Calculated properties

SrCa2MoO6 [P21/c] by r²SCAN -> bulk modulus K 111 GPa
MnAl<sub>2</sub>O<sub>4</sub> spinel [Fd-3m, cubic] by HSE06 -> bulk modulus K 201 GPa; vs measured: bulk modulus 200 GPa (single crystal, Brillouin scattering)